When red copper oxide (I4$_{1}$/amd, #141) is calculated with r²SCAN, the highest phonon frequency is 662 cm-1, the highest longitudinal phonon frequency at gamma is 662 cm-1, the mean phonon frequency is 242 cm-1, the Debye temperature of the mean phonon frequency is 464 K, the widest phonon gap is 226 cm-1 and the zero point energy is 45.0 meV/atom. In experiments on Cu2O (cuprite, Pn-3m), the Debye temperature is 188 K (298 K).

When F1 Se2 (P1, #1) is calculated with r²SCAN+rVV10, the highest phonon frequency is 490 cm-1, the highest longitudinal phonon frequency at gamma is 489 cm-1, the mean phonon frequency is 179 cm-1, the Debye temperature of the mean phonon frequency is 343 K, the widest phonon gap is 104 cm-1 and the zero point energy is 33.2 meV/atom.

We ran r²SCAN on Al1 As1 O6 Zn2 (C2/c, #15) and found that its highest phonon frequency is 809 cm-1, its highest longitudinal phonon frequency at gamma is 809 cm-1, its mean phonon frequency is 415 cm-1, its Debye temperature of the mean phonon frequency is 797 K, its widest phonon gap is 0 cm-1 and its zero point energy is 77.3 meV/atom.

When Ba3 H2 O5 Sc2 (I4/mmm, #139) is calculated with r²SCAN, the highest phonon frequency is 875 cm-1, the highest longitudinal phonon frequency at gamma is 875 cm-1, the mean phonon frequency is 335 cm-1, the Debye temperature of the mean phonon frequency is 643 K, the widest phonon gap is 0 cm-1 and the zero point energy is 62.3 meV/atom.

We ran r²SCAN on O4 Sr1 Tm2 (Pnma, #62) and found that its highest phonon frequency is 631 cm-1, its highest longitudinal phonon frequency at gamma is 631 cm-1, its mean phonon frequency is 286 cm-1, its Debye temperature of the mean phonon frequency is 549 K, its widest phonon gap is 27 cm-1 and its zero point energy is 53.2 meV/atom.

We ran r²SCAN on lanthanum(III) formate (R3m, #160) and found that its highest phonon frequency is 3023 cm-1, its mean phonon frequency is 816 cm-1, its Debye temperature of the mean phonon frequency is 1566 K, its widest phonon gap is 1326 cm-1, its zero point energy is 151.8 meV/atom and its isochoric specific heat at 298 K is 0.649 J/(g K).

When Bi3PtO7 (C2221) is calculated with r²SCAN (remark: has imaginary modes; may be too low, without LO-TO splitting), the highest phonon frequency is 665 cm-1.

We ran r²SCAN on In1 Pd3 (Pm$\bar{3}$m, #221) and found that its highest phonon frequency is 206 cm-1, its mean phonon frequency is 126 cm-1, its Debye temperature of the mean phonon frequency is 242 K, its widest phonon gap is 0 cm-1, its zero point energy is 23.4 meV/atom and its isochoric specific heat at 298 K is 0.222 J/(g K).

We ran r²SCAN on MgGa2GeO6 (C2/c) and found that its highest phonon frequency is 869 cm-1, its highest longitudinal phonon frequency at gamma is 869 cm-1, its mean phonon frequency is 391 cm-1, its Debye temperature of the mean phonon frequency is 750 K, its widest phonon gap is 98 cm-1 and its zero point energy is 72.7 meV/atom.

When α-silver vanadium trioxide is calculated with r²SCAN, the highest phonon frequency is 945 cm-1, the highest longitudinal phonon frequency at gamma is 944 cm-1, the mean phonon frequency is 338 cm-1, the Debye temperature of the mean phonon frequency is 649 K, the widest phonon gap is 91 cm-1 and the zero point energy is 62.9 meV/atom.

When lithium iron orthosilicate (Pmn2$_{1}$, #31) is calculated with r²SCAN+U, the highest phonon frequency is 990 cm-1, the highest longitudinal phonon frequency at gamma is 990 cm-1, the mean phonon frequency is 450 cm-1, the Debye temperature of the mean phonon frequency is 863 K, the widest phonon gap is 172 cm-1 and the zero point energy is 83.7 meV/atom.

We ran r²SCAN on As1 Cd2 Ge2 P3 (C2, #5) and found that its highest phonon frequency is 385 cm-1, its highest longitudinal phonon frequency at gamma is 385 cm-1, its mean phonon frequency is 205 cm-1, its Debye temperature of the mean phonon frequency is 393 K, its widest phonon gap is 27 cm-1 and its zero point energy is 38.1 meV/atom.

When Ca1 O6 Rh1 Ru1 (P$\bar{3}$1c, #163) is calculated with r²SCAN (remark: may be too low, without LO-TO splitting), the highest phonon frequency is 650 cm-1.

When rock-salt CsH (Fm-3m) is calculated with r²SCAN+rVV10, the highest phonon frequency is 727 cm-1, the highest longitudinal phonon frequency at gamma is 726 cm-1, the mean phonon frequency is 295 cm-1, the Debye temperature of the mean phonon frequency is 567 K, the widest phonon gap is 374 cm-1 and the zero point energy is 54.9 meV/atom.

We ran r²SCAN+rVV10 on In2Ga3As3S3 (Pmm2) and found that its highest phonon frequency is 390 cm-1, its highest longitudinal phonon frequency at gamma is 390 cm-1, its mean phonon frequency is 187 cm-1, its Debye temperature of the mean phonon frequency is 359 K, its widest phonon gap is 6 cm-1 and its zero point energy is 34.8 meV/atom.

We ran r²SCAN+rVV10 on Br8 Ca3 Na2 (C2/m, #12) and found that its highest phonon frequency is 262 cm-1, its highest longitudinal phonon frequency at gamma is 261 cm-1, its mean phonon frequency is 119 cm-1, its Debye temperature of the mean phonon frequency is 229 K, its widest phonon gap is 11 cm-1 and its zero point energy is 22.2 meV/atom.

When SbN2F5 (Immm) is calculated with r²SCAN+rVV10, the highest phonon frequency is 2414 cm-1.

We ran r²SCAN on Ca1 Sn1 Sr1 (Pnma, #62) and found that its highest phonon frequency is 196 cm-1, its highest longitudinal phonon frequency at gamma is 192 cm-1, its mean phonon frequency is 113 cm-1, its Debye temperature of the mean phonon frequency is 216 K, its widest phonon gap is 23 cm-1 and its zero point energy is 20.9 meV/atom.

We ran r²SCAN on Sr3Al2TiO9 (P-3m1) (remark: may be too low, without LO-TO splitting) and found that its highest phonon frequency is 773 cm-1.

When perovskite-type rubidium niobate (Amm2, #38) is calculated with r²SCAN, the highest phonon frequency is 872 cm-1, the highest longitudinal phonon frequency at gamma is 798 cm-1, the mean phonon frequency is 324 cm-1, the Debye temperature of the mean phonon frequency is 622 K, the widest phonon gap is 59 cm-1 and the zero point energy is 60.3 meV/atom.

We ran r²SCAN+rVV10 on Cs5GeAs3 (Pnma) and found that its highest phonon frequency is 291 cm-1, its highest longitudinal phonon frequency at gamma is 291 cm-1, its mean phonon frequency is 89 cm-1, its Debye temperature of the mean phonon frequency is 171 K, its widest phonon gap is 65 cm-1 and its zero point energy is 16.5 meV/atom.

When Sr6Cr9O2S22 (R-3) is calculated with r²SCAN, the highest phonon frequency is 761 cm-1, the mean phonon frequency is 216 cm-1, the Debye temperature of the mean phonon frequency is 415 K, the widest phonon gap is 271 cm-1, the zero point energy is 40.2 meV/atom and the isochoric specific heat at 298 K is 0.504 J/(g K).

When AgCuVO4 (Pnma) is calculated with r²SCAN, the highest phonon frequency is 911 cm-1, the highest longitudinal phonon frequency at gamma is 911 cm-1, the mean phonon frequency is 333 cm-1, the Debye temperature of the mean phonon frequency is 638 K, the widest phonon gap is 179 cm-1 and the zero point energy is 61.9 meV/atom. Experimentally, it has a Debye temperature of 342 K (orthorhombic, powder, calorimetric, relaxation calorimetry).

When N3 Na1 Si2 (Cmc2$_{1}$, #36) is calculated with r²SCAN, the highest phonon frequency is 1262 cm-1, the highest longitudinal phonon frequency at gamma is 1262 cm-1, the mean phonon frequency is 538 cm-1, the Debye temperature of the mean phonon frequency is 1031 K, the widest phonon gap is 72 cm-1 and the zero point energy is 100.0 meV/atom.